compound  space group  system  theory  remark  result  measured
MgAl$_{2}$Se$_{4}$  No. 82  -  r²SCAN+rVV10  -  E_above_hull 0.0 meV per atom; energy of cohesion 4.02 eV atom⁻¹; density ρ 3.72 g cm⁻³  -
Sc2Cr2O7  C2/m  -  HSE  -  calculated band-gap energy 3.44 eV  -
EuMgPb  Pnma  (001) surface, ending in Eu over Pb  r²SCAN  -  mean in-plane tensile surface stress 0.5 N/m  -
Be2PbSiP4  I-4  -  r²SCAN  -  E$_{f}$ -0.25 eV atom⁻¹  -
NaLi$_{4}$NBr$_{2}$  No. 166  (11$\bar{2}$0) surface, slab thickness = 9.5 Å  GGA-PBEsol  -  surface IP 3.42 eV  -
amorphous Ga18S49Se33  -  -  r²SCAN+rVV10  a learned potential made the glass  harmonic vibrational heat capacity per unit mass at 100 K 0.270 J/g·K; harmonic vibrational heat capacity per unit mass at 150 K 0.339 J/g·K; harmonic vibrational heat capacity per unit mass at 200 K 0.379 J/g·K; harmonic vibrational heat capacity per unit mass at 250 K 0.403 J/g·K; harmonic vibrational heat capacity per unit mass at 300 K 0.418 J/g·K; harmonic vibrational heat capacity per unit mass at 400 K 0.435 J/g·K  -
FeNi2Pt  I-4m2  -  r²SCAN  -  resistivity–mean free path product along the worst axis 9.79 ×10⁻¹⁶ Ω m²; transport spin polarization P$_{t}$ 69 %  -
SnGeTe2  Pm  electrons  r²SCAN with spin–orbit coupling  The undoped crystal's own electrons and holes change the coefficient by 10 μV/K or more up to 10¹⁸ per cm³ at 300 K, up to 10¹⁹ at 600 K and up to 10²⁰ at 900 K, and the second set's often at heavier doping and lower temperature too. Those values, of which some even have their sign reversed, hang on the gap, and on giving electrons and holes the same relaxation time. r2SCAN usually makes a gap too narrow. HSE06 gives these bands a gap of 0.16 eV  peak relaxation-time-normalized power factor at 300 K with S at least 100 μV K⁻¹ in absolute value 5.3 ×10¹⁰ W/(m K² s)  -
MgSc$_{4}$C$_{2}$S  No. 187  -  PET-OMat-S (machine-learned potential)  -  frequency of the lowest Γ-point optical mode (negative values denote imaginary frequencies) 77.03 1/cm  -
bilayer with SnS on top of ZrSeS  -  -  r²SCAN+rVV10  -  binding energy E$_{b}$ 17.23 meV Å⁻²; interlayer spacing 3.231 Å; interfacial dipole shift -0.365 eV  -
(O$_{2}$)ZrF$_{5}$  No. 65  -  r²SCAN+rVV10  -  electron effective mass m* 3.20 m_0  -
La$_{3}$Ta$_{2}$N$_{5}$Se$_{2}$  No. 139  -  r²SCAN  -  E$_{f}$ -1.81 eV atom⁻¹  -
La$_{3}$Si$_{2}$N$_{3}$O$_{4}$  No. 119  -  GGA-PBEsol  -  frequency of the lowest Γ-point optical mode (negative values denote imaginary frequencies) 99.33 1/cm  -
YBO$_{2}$Se  No. 36  missing O atom, Wyckoff site 4a, x = 0, y = 0.03, z = 0.08  r²SCAN with HSE06 band edges  -  zero-phonon energy for hole capture at a centre of charge -1 3.09 eV; lattice relaxation energy for hole capture by the -1 charge state 0.85 eV; mean energy of the phonons coupled to hole capture by a centre of charge -1 126 meV; classical barrier height E$_{b}$ for nonradiative h⁺ capture at q = -1 1.47 eV; peak emission energy E$_{em}$ for hole capture at charge -1 (if radiative) 2.24 eV; emission FWHM at 300 K for hole capture in charge state -1 0.78 eV  -
Li$_{2}$MnSiSe$_{4}$  No. 82  -  r²SCANh  -  net magnetic moment μ 0.00 μB per atom  -
fcc Ni(100) deposited on fluorite-type HgF$_{2}$(100)  -  -  r²SCAN+rVV10 with HSE06 band edges  this method failed a lab check: a barrier's change between two metals on one substrate  n-type barrier height 0.208 eV; p-type barrier height 2.28 eV  -
Ag$_{5}$CuF$_{8}$  No. 82  -  r²SCAN+U  -  closest Cu–F contact distance 1.91 Å; closest Ag–F contact distance 2.16 Å  -
CaSrTi2O6  I-42m  at 4 GPa  G0W0+BSE  -  binding energy of the first direct exciton 0.490 eV; index of refraction n at a wavelength of 589 nm accounting for electron-hole attraction 2.381  -
Ba$_{2}$CaNb$_{3}$O$_{9}$  No. 164  -  r²SCAN  -  density ρ 6.073 g cm⁻³; mean nearest-neighbour (NN) spacing 2.196 Å; cell parameter a 5.756 Å; c 7.027 Å; average nearest-neighbor distance at the 12-coordinate Ba site 2.885 Å  -
CaMg$_{2}$MnSe$_{4}$  No. 139  -  r²SCAN  -  density of states effective mass for electrons 0.31 m_0; effective conduction band density of states (300 K) 4.3e+18 cm⁻³; energy of the next same-spin conduction band above the lowest conduction band 0.55 eV; valence-band hole effective mass 1.1 m_0; effective hole mass for density of states calculations 3.4 m_0; effective DOS N$_{v}$ (T = 300 K) 1.6e+20 cm⁻³  -
Cs3Dy2TmSe6  C2/m, no. 12  -  r²SCAN+rVV10  -  electron effective mass m* 0.45 m_0  -
Ca3IrGe3  Cmcm  -  r²SCAN  -  D(E$_{F}$) with spin-orbit interaction 0.42 per eV per atom  -
scheelite-type YVO$_{4}$  -  [001] axis strained uniaxially by +2%  GGA-PBEsol  without LO-TO splitting  highest phonon wavenumber at q = 0 (without LO–TO splitting) 831 1/cm  unstrained YVO4 (I41/a): highest zone-centre phonon 829 cm⁻¹ (Raman)
BN  -  interstitial Au (Au$_\text{i}$) diffusion, zinc-blende, q=+1  r²SCAN  this method missed its lab check  migration energy for three-dimensional diffusion 3.71 eV  -
TiNbIn$_{2}$  No. 123  -  r²SCAN  -  CIELAB lightness L* 74; a* value 1; b* value 4; metric chroma C*$_{ab}$ 4  -
Cs$_{3}$Zr$_{2}$Cl$_{9}$  No. 194  -  r²SCAN+rVV10  -  E$_{f}$ -2.31 eV atom⁻¹  -
Ni2Zn2Ge  P-3m1  (01-12) surface, no spin  r²SCAN  -  work function φ 4.55 eV  -
CaRhGe  No. 14  -  r²SCAN  -  CIELAB lightness L* 73; a* value 4; b* value -2; metric chroma C*$_{ab}$ 5  -
C40H28CuN2O6  P-1  -  r²SCAN+rVV10  -  E_above_hull 229 meV per atom; energy of cohesion 5.36 eV atom⁻¹; density ρ 1.58 g cm⁻³  -
CsAg$_{2}$VSe$_{4}$  No. 40  -  r²SCAN+rVV10  -  E_above_hull 3 meV per atom; energy of cohesion 3.58 eV atom⁻¹; density ρ 5.11 g cm⁻³  -
Tl$_{4}$TeSe$_{2}$  No. 63  -  r²SCAN+rVV10  -  D(E$_{F}$) with spin-orbit interaction 0.11 per eV per atom  -
SrGe$_{2}$O$_{5}$  No. 64  -  HSE  -  calculated band-gap energy 4.12 eV  -